According to r²SCAN, a (3 3 1)-oriented surface of GaWMn2 (Fm-3m) has an electron work function of 4.5 eV.

According to r²SCAN, Pd5Ag2Au2 (P-1) has a modulus of rigidity of 46.3 GPa, a modulus of elasticity in tension of 126 GPa, a ν of 0.37, a D_calc of 13.2 g cm⁻³, a bulk modulus of elasticity of 157 GPa and a universal anisotropy index (5G_V/GR + KV/KR − 6) of 1.4.

According to r2SCAN+rVV10, a film of Nb(110) on MgAs4(100) (remark: this method failed a lab check: work of separation) has an ideal work of separation (W_sep) of 2.86 J m-2.

At the HISS level, indium bismuthide (InBi) (I4/m) shows a V/N of 30 Å3/atom. Measurements on InBi (P4/nmm) find a volume of 29.88 Å³/atom (diffraction).